Simulation summary

PBEsol, harmonic, at constant volume run on MoSnTi [Cmcm], element: Sn finished: constant-volume heat capacity at 298 K (PBEsol, harmonic approximation) = 69.9 J/(mol K)
DFT-PBEsol run on chalcopyrite lithium gallium telluride (LiGaTe2) finished: lowest Γ-point phonon frequency excluding acoustic modes (imaginary reported as negative) = 41.82 cm-1, mean linear expansion coefficient α at 300 K = 9.335 ppm/°C, Grüneisen γ(300 K) = 0.628, Cp (300 K) = 93.48 J/(mol K), entropy at 298.15 K = 154.04 J/(mol K); vs observed: linear thermal expansion coefficient 9.8 10⁻⁶/K (chalcopyrite, 303 to 563 K, variable-temperature powder XRD)